1. Bi$_{12}$GeO$_{20}$ in I23: r²SCAN wavenumber of the most intense Raman band 328 1/cm, Raman peak area percent (strongest line) 22, scattering efficiency of the strongest Raman line 730 ×10⁻⁹ per cm per sr, spectrally integrated Raman efficiency (all bands) 3300 ×10⁻⁹ per cm per sr, mean optical dielectric constant 5.67
2. HfSr$_{4}$O$_{6}$ in R-3c: r²SCAN wavenumber of the most intense Raman band 627 1/cm, Raman peak area percent (strongest line) 23, scattering efficiency of the strongest Raman line 18 ×10⁻⁹ per cm per sr, spectrally integrated Raman efficiency (all bands) 77 ×10⁻⁹ per cm per sr, mean optical dielectric constant 3.69
3. anticotunnite dilithium oxide: r²SCAN wavenumber of the most intense Raman band 405 1/cm, Raman peak area percent (strongest line) 15, scattering efficiency of the strongest Raman line 7.2 ×10⁻⁹ per cm per sr, spectrally integrated Raman efficiency (all bands) 50 ×10⁻⁹ per cm per sr, mean optical dielectric constant 2.87 [measured: Li2O (Fm-3m): electronic permittivity = 2.68 (infrared reflectivity)]
4. ZnInAlSe4 in I-4: r²SCAN+rVV10 and r²SCAN wavenumber of the most intense Raman band 140 1/cm, Raman peak area percent (strongest line) 58, scattering efficiency of the strongest Raman line 3300 ×10⁻⁹ per cm per sr, spectrally integrated Raman efficiency (all bands) 5700 ×10⁻⁹ per cm per sr, mean optical dielectric constant 6.34
5. ordered CdTe$_{0.875}$Se$_{0.125}$ in F-43m: r²SCAN+rVV10 and r²SCAN wavenumber of the most intense Raman band 107 1/cm, Raman peak area percent (strongest line) 32, scattering efficiency of the strongest Raman line 170 ×10⁻⁹ per cm per sr, spectrally integrated Raman efficiency (all bands) 530 ×10⁻⁹ per cm per sr, mean optical dielectric constant 7.42
6. orthorhombic bismuth orthotantalate: r²SCAN wavenumber of the most intense Raman band 590 1/cm, Raman peak area percent (strongest line) 21, scattering efficiency of the strongest Raman line 800 ×10⁻⁹ per cm per sr, spectrally integrated Raman efficiency (all bands) 3800 ×10⁻⁹ per cm per sr, mean optical dielectric constant 5.35
7. ordered Ga$_{0.25}$Al$_{0.75}$N in P-43m: r²SCAN wavenumber of the most intense Raman band 708 1/cm, Raman peak area percent (strongest line) 33, scattering efficiency of the strongest Raman line 37 ×10⁻⁹ per cm per sr, spectrally integrated Raman efficiency (all bands) 110 ×10⁻⁹ per cm per sr, mean optical dielectric constant 4.53
8. InScSe$_{3}$ in Cmc2$_{1}$: r²SCAN+rVV10 and r²SCAN wavenumber of the most intense Raman band 109 1/cm, Raman peak area percent (strongest line) 24, scattering efficiency of the strongest Raman line 3600 ×10⁻⁹ per cm per sr, spectrally integrated Raman efficiency (all bands) 15000 ×10⁻⁹ per cm per sr, mean optical dielectric constant 8.12
9. gallium monophosphide: r²SCAN wavenumber of the most intense Raman band 360 1/cm, Raman peak area percent (strongest line) 100, scattering efficiency of the strongest Raman line 610 ×10⁻⁹ per cm per sr, spectrally integrated Raman efficiency (all bands) 610 ×10⁻⁹ per cm per sr, mean optical dielectric constant 9.36 [measured: electronic permittivity = 9.1 (optical dielectric constant)]
10. ScAs$_{3}$O$_{9}$ in Cc: r²SCAN wavenumber of the most intense Raman band 977 1/cm, Raman peak area percent (strongest line) 20, scattering efficiency of the strongest Raman line 130 ×10⁻⁹ per cm per sr, spectrally integrated Raman efficiency (all bands) 660 ×10⁻⁹ per cm per sr, mean optical dielectric constant 3.01
11. ditantalum pentoxide in Cm: r²SCAN wavenumber of the most intense Raman band 579 1/cm, Raman peak area percent (strongest line) 8, scattering efficiency of the strongest Raman line 90 ×10⁻⁹ per cm per sr, spectrally integrated Raman efficiency (all bands) 1100 ×10⁻⁹ per cm per sr, mean optical dielectric constant 4.83 [measured: Ta2O5 (phase not stated): electronic permittivity = 4.84 (refractive index squared)]
12. Cu$_{2}$BaSiSe$_{3}$S in P1: r²SCAN+rVV10 and r²SCAN wavenumber of the most intense Raman band 263 1/cm, Raman peak area percent (strongest line) 26, scattering efficiency of the strongest Raman line 1200 ×10⁻⁹ per cm per sr, spectrally integrated Raman efficiency (all bands) 4700 ×10⁻⁹ per cm per sr, mean optical dielectric constant 6.39
13. zinc monoxide in P6$_{3}$mc: r²SCAN wavenumber of the most intense Raman band 404 1/cm, mean optical dielectric constant 4.47 [measured: ZnO (wurtzite, P63mc): electronic permittivity = 3.75]